Calculated properties

With r2SCAN meta-GGA, we obtain for rhombohedral Ba3Ni7Al2 [R-3m, No. 166] a field gradient Vzz (Al) of -1.19 ×10²¹ V/m², a field gradient's asymmetry (Al) of 0.00, a quadrupole coupling size (Al) of 4.22 MHz and a highest NQR line (Al) of 1.27 MHz.
Calculations on tetragonal MgHf2Pd9 [P4/mmm, No. 123] with r2SCAN meta-GGA yield an interband ε2 (3 eV) of 17 and an interband ε2 (5 eV) of 7.4.
With HSE06+SOC, we obtain for the junction between GaSb and In0.9375Ga0.0625As0.6875Sb0.3125, coherently strained to (001)-oriented GaSb (remark: a layer has next to no gap) an electron barrier from the first layer into the second of -0.798 eV, a hole barrier from the first layer into the second of 0.234 eV, a calculated first layer's gap of 0.589 eV and a calculated second layer's gap of 0.025 eV.
With r2SCAN meta-GGA, we obtain for Y6NiS5 [C2/m] a colour CIELAB (L*) of 67, a colour CIELAB (a*) of 2, a colour CIELAB (b*) of 15 and a colour CIELAB (C*) of 15.
Calculations on orthorhombic CaLaCu [Cmcm, No. 63] with r2SCAN meta-GGA yield a lowest optical phonon at the zone centre (negative if imaginary) of 46.40 cm⁻¹.
With r2SCAN meta-GGA, we obtain for monoclinic Zr3NbC [C2/m, No. 12] a formation energy of -0.34 eV/atom.
With r2SCAN meta-GGA, we obtain for hexagonal PaMn2 [P63/mmc, No. 194] a largest atomic moment of 3.31 μB, a magnetisation of 0.44 T and a size of the spin polarisation at Fermi level of 23 %.
With r2SCAN meta-GGA, we obtain for Ag6GaSb [P4/mmm] an interband ε2 (0.5 eV) of 115, an interband ε2 (0.75 eV) of 67, an interband ε2 (1 eV) of 26, an interband ε2 (1.25 eV) of 16, an interband ε2 (1.5 eV) of 13 and an interband ε2 (2 eV) of 11.
Calculations on a Se_i center in orthorhombic KCu2NbSe4 [Ama2, No. 40] with r2SCAN+rVV10 with HSE06 band edges yield a zero phonon line (hole capture at charge -1) of 1.83 eV, a relaxation energy (hole capture at charge -1) of 0.67 eV, a mean phonon energy (hole capture at charge -1) of 16 meV, a lower bound on the Huang Rhys factor (hole capture at charge -1) of 42.0, a classical barrier to nonradiative capture (hole capture at charge -1) of 0.50 eV and an emission peak if radiative (hole capture at charge -1) of 1.16 eV.
With HSE06 hybrid DFT, we obtain for a Va_Cu center in orthorhombic CuHgSeBr [Pmma, No. 51] (remark: further charges may be stable) a transition level above valence band (0/-1) of 0.11 eV and a transition level below conduction band (0/-1) of 1.71 eV.
Calculations on Cl on O's site in C14H8Cu2N6O [C2/c] with r2SCAN+rVV10 with HSE06 band edges yield a unpaired electrons (charge 0) of 1.
With r2SCAN meta-GGA, we obtain for hexagonal Sc6AlB10S2 [P-6m2, No. 187] a magnetic moment of 0.00 μB/atom.
Calculations on a Va_Sb center in cubic TaRuSb [F-43m, No. 216] with DD-RSH-CAM yield a transition level above valence band (-2/-3) of 1.04 eV.
With r2SCAN+rVV10, we obtain for P42/mnm SnO2(100) on Pbcm PbO(100), fit 2 a work of separation of 0.384 J/m², a shortest distance across of 2.95 Å and an interface dipole of 1.32 eV.
With Boltzmann equation in r2SCAN+U, we obtain for SrV2O5 [Pmmn] a share of the lattice thermal conductivity that is tunnelling between modes at 300 K by the Boltzmann equation in r2SCAN+U of 3.51 % and a mean width of the phonons, as a share of their frequency, at 300 K by the Boltzmann equation in r2SCAN+U of 1.52 %.
Calculations on monoclinic Ca4FeO5 [C2/m, No. 12] with r2SCAN+U yield a formation energy of -2.90 eV/atom.
Calculations on monoclinic Rb2PuI4Br2 [C2/m, No. 12] with r2SCAN+rVV10 yield a hole mass (along b) of 0.60 m_e, a hole mass (at 2° from c) of 1.2 m_e and a hole mass (at 2° from the normal to the bc plane) of 13 m_e.
With optB88-vdW, we obtain for orthorhombic ScZr2In3 [Cmmm, No. 65] (remark: doubtful: it includes the strain energy of another functional's geometry) a formation energy of -0.34 eV/atom.
Calculations on the (Va_In–Ga_Zn) defect complex in monoclinic IGZO [P2/m, No. 10] (an ordered alloy) with HSE06 hybrid DFT (remark: Ga_Zn–v_In(+2) can rearrange into a lower defect; the host may rearrange around Ga_Zn–v_In(+2); a lower state of Ga_Zn–v_In(+2) may be missing; Ga_Zn–v_In can rearrange into a lower defect; shallow levels aren't counted) yield a highest stable charge of 2 e.
Calculations on rhombohedral Cs2Cd3ZnF12 [R-3m, No. 166] with HSE06 hybrid DFT yield a sizes of the largest moments within atomic spheres (Zn) of 0.23 μB, a sizes of the largest moments within atomic spheres (F) of 0.15 μB and a sizes of the largest moments within atomic spheres (Cd) of 0.10 μB.
Calculations on BaSn(PO4)2 [C2/m] with r2SCAN meta-GGA yield an elastic constant (C46) of -8.6 GPa.
Calculations on a (100)-oriented tetragonal Ti3Sn surface [I4/mmm, No. 139] (8.0 Å film) with HSE06 hybrid DFT yield a density of states within about 0.2 eV of the Fermi level of 0.618 states/eV per atom.
With r2SCAN+U, we obtain for chlorothionite K2Cu(SO4)Cl2 a field gradient Vzz (Cu) of -13.6 ×10²¹ V/m², a field gradient's asymmetry (Cu) of 0.05, a quadrupole coupling size (Cu) of 72.1 MHz, a highest NQR line (Cu) of 36.1 MHz, a field gradient Vzz (S) of 2.19 ×10²¹ V/m² and a field gradient's asymmetry (S) of 0.82.
Calculations on cubic tantalum [Im-3m, No. 229] with r2SCAN meta-GGA yield a shear modulus of 66 GPa and a Young's modulus of 180 GPa. In the lab, Ta (Im-3m) shows a shear modulus of 70 GPa and a Young's modulus of 185.7 GPa (bcc).
With r2SCAN+U, we obtain for monoclinic Mn2Nb3VO12 [Pc, No. 7] a magnetisation of 0.28 T.
With r2SCAN+SOC, we obtain for CB electrons in monoclinic Y2OS2 [P21/c, No. 14] a highest power factor over relaxation time (300 K) of 15 ×10¹⁰ W/(m K² s), a highest power factor over relaxation time (600 K) of 25 ×10¹⁰ W/(m K² s) and a highest power factor over relaxation time (900 K) of 28 ×10¹⁰ W/(m K² s).
With r2SCAN meta-GGA, we obtain for LiMgPO4 [Pnma] (at 300 K) a frequency below which heat is carried (50%) of 99 cm-1 and a frequency below which heat is carried (90%) of 194 cm-1.
Calculations on the a-Pr0.8Al0.2O1.5/GaN interface with r2SCAN with hybrid band edges (remark: a learned potential made the glass; this method failed a lab check: barrier for electrons; 4f levels left out) yield an electron barrier of 1.41 eV.
With vdW-DF2, we obtain for Fe2BP3O12 [P63/m] a volume of 12.2 Å³/atom. In the lab, Fe2BP3O12 (P63/m) shows a volume of 11.49 Å³/atom (293 K, diffraction).
Calculations on monoclinic Sr2InZrO6 [P21/c, No. 14] with r2SCAN meta-GGA yield a mean Bader basin volume (Sr) of 16.5 Å³, a mean Bader basin volume (In) of 11.2 Å³, a mean Bader basin volume (Zr) of 9.9 Å³ and a mean Bader basin volume (O) of 14.4 Å³.
Calculations on monoclinic AgTeO4 [P2/m, No. 10] with HSE06 hybrid DFT yield a sizes of the largest moments within atomic spheres (Ag) of 0.54 μB.
Calculations on tetragonal Pb31VSe32 [I4/mmm, No. 139] with r2SCAN+rVV10 yield a bulk modulus of 54 GPa.